Computed values

Y-Ga compound YGa<sub>2</sub> (No. 191), -2.25% biaxial strain parallel to (11-20), zero out-of-plane strain by PET-OMAD-S (machine-learned potential) (remark: without LO-TO splitting) -> top optical phonon 294 cm-1
sodium niobium selenide NaNbSe<sub>2</sub> (No. 194), compare: elements by RPBE -> volume in RPBE 21.40 Å³ per atom, formation energy in RPBE -0.940 eV per atom; vs expt.: volume 20.10 Å³/atom (diffraction)
uranium manganese boride UMn<sub>3</sub>B<sub>2</sub> (No. 191) by r²SCAN -> volume 11.8 Å³/atom
NiCoOF<sub>3</sub> (No. 8) by r2SCAN+U -> energy of formation -1.92 eV/atom
tetragonal BiOBr, temperature: 300, carriers: electrons, doping: 19 by r²SCAN -> electrons' deformation potential 4.4 eV, electronic permittivity, as AMSET was given it 6.0
La2CuTiO6 (P-1) by r²SCAN -> largest atomic moment 0.67 μB, magnetisation 0.00 T, lead of parallel spins over the best other order -10 meV per magnetic atom
antifluorite Na<sub>2</sub>Te, (001) plane strained biaxially by -1.6% by GGA-PBEsol -> lowest optical phonon at the zone centre (negative if imaginary) 142.2 cm⁻¹, mean lattice thermal conductivity at 300 K 4.074 W/(m K), lattice thermal conductivity across the c axis at 300 K 4.081 W/(m K), lattice thermal conductivity along the c axis at 300 K 4.059 W/(m K), mean lattice thermal conductivity at 300 K with a single isotope of each element 4.121 W/(m K)
Ta-Rh-Co compound TaRhCo<sub>2</sub> (No. 123) by RPBE -> volume 13.3 Å³/atom
LaCuOSe (P4/nmm) by HSE -> net moment 0.00 μB/atom
MgSnTeO<sub>6</sub> (No. 149) by r²SCAN -> density 5.76 g/cm³, energy above competing phases 73 meV/atom, cohesive energy 4.45 eV/atom
strontium gallium titanium oxide Sr<sub>3</sub>Ga<sub>2</sub>TiO<sub>8</sub> (No. 7) by r²SCAN -> volume 12.8 Å³/atom
cubic KTaO<sub>3</sub>, -3.6% biaxial strain parallel to (001), zero out-of-plane strain by r²SCAN (remark: doubtful) -> hole mass (harmonic mean over directions) 1.392 m_e
SnSe grown at 400 °C with anion share 0.9, incorporating 40% SnS and 10^18.6 sodium atoms per cm³ by VASP (PBEsol with hybrid band edges) (remark: in holes, at the solubility limit) -> log10 of the doping limit per cm³ 19.83
copper aluminum selenide CuAlSe<sub>2</sub> (No. 166) by GGA-PBEsol -> volume 21.7 Å³/atom; vs expt.: CuAlSe2 (I-42d): volume 21.54 Å³/atom (diffraction)
perovskite CdVO<sub>3</sub> by r2SCAN+U -> largest altermagnetic splitting 0.07 eV, mean altermagnetic splitting 0.014 eV, lead of the best altermagnetic order over the best other 6.7 meV per magnetic atom
aluminum tungsten oxide Al<sub>2</sub>WO<sub>6</sub> (No. 149) by r2SCAN+rVV10 with independent particles and G0W0's gap, at long wavelengths -> long-wave birefringence by independent particles 0.085, long-wave refractive index by independent particles 2.11
scandium gallium germanide Sc<sub>3</sub>GaGe (No. 65) by r²SCAN -> net moment 0.00 μB/atom
rock-salt CaTe (Fm-3m) by PET-OMAD-S (machine-learned potential) -> volume 31.1 Å³/atom; vs expt.: volume 31.93 Å³/atom (diffraction)
RuCoNiAl3 (P4mm) by SevenNet-0 (machine-learned potential) (remark: without LO-TO splitting) -> top optical phonon 356 cm-1
beta-cristobalite SiO<sub>2</sub> (No. 122), (110) plane strained biaxially by -4.5% by optB88-vdW -> volume 13.3 Å³/atom; vs expt.: unstrained SiO2 (P3221): volume 12.56 Å³/atom (298 K, diffraction)
rubidium cobalt telluride RbCoTe<sub>2</sub> (No. 2) by r2SCAN+rVV10 -> density 5.18 g/cm³, cohesive energy 3.20 eV/atom
potassium indium chloride KInCl<sub>4</sub> (No. 63) by r²SCAN -> calculated band gap 4.37 eV
Ti (P6/mmm), at 4 GPa by GGA-PBEsol (remark: without LO-TO splitting) -> top optical phonon 231 cm-1
Ti-Al compound TiAl (No. 187), (3+3) SL by GGA-PBE -> density of states within about 0.4 eV of the Fermi level 0.946 states/eV per atom
RbO<sub>3</sub>I (No. 160) by GGA-PBEsol -> shear modulus (Hill average) 18.26 GPa, Young's modulus (Hill average) 44.86 GPa, elastic constant C11 56.35 GPa, elastic constant C12 17.58 GPa, elastic constant C13 15.25 GPa, elastic constant C33 42.07 GPa
AlB2-type VB2 (P6/mmm), at 10 GPa by r²SCAN -> resistivity from phonons at 300 K (in the basal plane) 7.929 μΩ cm, resistivity from phonons at 300 K (along c) 5.610 μΩ cm, electron-phonon coupling constant λ 0.303, electrons' mean free path at 300 K 10.78 nm; vs expt.: VB2 (P6/mmm) at ambient pressure: resistivity 13 μΩ cm, resistivity 41 μΩ cm (295 K)
copper zinc hafnium sulfide Cu<sub>2</sub>ZnHfS<sub>4</sub> (No. 82) by GGA-PBEsol (remark: without LO-TO splitting) -> top optical phonon 372 cm-1
ordered HfW<sub>0.5</sub>Mo<sub>1.5</sub>N<sub>3</sub> (No. 156), uniaxial [0001] strain of +0.8% by PET-OMAD-S (machine-learned potential) -> volume 10.5 Å³/atom
sodium selenide Na<sub>2</sub>Se (No. 142) by r2SCAN+rVV10 -> net moment 0.00 μB/atom
scandium aluminum oxide ScAlO<sub>3</sub> (No. 12), (001) plane strained biaxially by +1.6% by GGA-PBEsol -> static permittivity 12.5
B4 MgSe by evGW0 from r2SCAN -> least direct gap by evGW0 4.82 eV; vs expt.: MgSe (zincblende, F-43m): band gap 4.0 eV
NiMnF6 (R-3), start: HSE06 by G0W0 from HSE06 -> band gap by G0W0 from HSE06 5.06 eV, least direct gap within one spin by G0W0 from HSE06 5.74 eV, splitting of the conduction edge between the spins by G0W0 from HSE06 0.64 eV, splitting of the valence edge between the spins by G0W0 from HSE06 0.70 eV